rhombohedral NpLiCl₆ (R3̄) was studied in r2SCAN+rVV10, where its formation energy equals -1.92 eV per atom.
Within r2SCAN+D3(BJ)-ATM, monoclinic InScSe₂O₆F₂ (Pm) (remark: doubtful: it includes the strain energy of another functional's geometry) is found to have a formation energy of -2.03 eV per atom.
Measurements on BaO2 (I4/mmm) find a formation enthalpy of -634.3 kJ/mol, or -2.191 eV/atom (single crystal, 298 K). Within RPBE, tetragonal BaO2 (I4/mmm) is found to have a formation energy of -1.71 eV per atom.
rhombohedral SnIn₂NiO₆ (R3) was studied in r2SCAN+U, where its formation energy equals -1.77 eV per atom.
Within DFT (r2SCAN), Ho5Pt3 (P63/mcm) is found to have a formation energy of -1.13 eV per atom.
Within DFT (r2SCAN), rhombohedral Au₂AgTa (R3m) is found to have a formation energy of 0.00 eV per atom.
boralsilite (Al₁₆Si₂B₆O₃₇) was studied in DFT (r2SCAN), where its formation energy equals -3.13 eV per atom.
Measurements on V2AlC (P63/mmc) find a formation enthalpy of -188 kJ/mol (at 298 K, from a reaction's equilibrium temperature). Within DFT (PBEsol), vanadium aluminum carbide MAX phase is found to have a formation energy of -0.55 eV per atom.
Within DFT (r2SCAN), rhombohedral AgRh₂NiSc₄ (R3̄m) is found to have a formation energy of -0.69 eV per atom.
Within r2SCAN+rVV10, rhombohedral Y₈GeSb₃Te₄ (R3̄m) is found to have a formation energy of -1.51 eV per atom.
triclinic GaInMgTe₂Se₂ (P1) was studied in r2SCAN+rVV10, where its formation energy equals -0.74 eV per atom.
Within PET-MAD-S 1.6 (machine-learned potential), AuGaS2 (I-42d) is found to have a formation energy of -0.46 eV per atom.
Within DFT (r2SCAN), tetragonal Al₃Pt₄Ca₂Si (P4̄m2) is found to have a formation energy of -1.07 eV per atom.
Within r2SCAN+rVV10, Fe2NbSb (P3m1) is found to have a formation energy of -0.14 eV per atom.
tetragonal Pd₅MnP (P4/mmm) was studied in DFT (r2SCAN), where its formation energy equals -0.53 eV per atom.
tetragonal Ir₆RuV (P4/mmm) was studied in MACE-MPA-0 (machine-learned potential), where its formation energy equals -0.23 eV per atom.
Within r2SCAN+rVV10, BaAu2GeTe2S2 (C2) is found to have a formation energy of -0.68 eV per atom.
Within DFT (r2SCAN), Cu2TaAl (Cm) is found to have a formation energy of -0.16 eV per atom.
monoclinic C₈H₅ClO₃ (P2₁/c) was studied in r2SCAN+rVV10, where its formation energy equals -0.32 eV per atom.
Mo3Pd (Pm-3n) was studied in DFT (LDA) (remark: doubtful: it includes the strain energy of another functional's geometry), where its formation energy equals 0.06 eV per atom.
Within r2SCAN+D3(BJ), monoclinic GaSCl (P2₁/m) is found to have a formation energy of -1.08 eV per atom.
Within DFT (r2SCAN), tetragonal AlZr₄Ge (I422) (spin-unpolarized) is found to have a formation energy of -0.60 eV per atom.
Within DFT (PBEsol), tetragonal Zn₃LiZr₄ (P4/mmm) is found to have a formation energy of -0.14 eV per atom.
Within PET-OMat-S (machine-learned potential), cubic Al₁₂V (Im3̄) is found to have a formation energy of -0.09 eV per atom.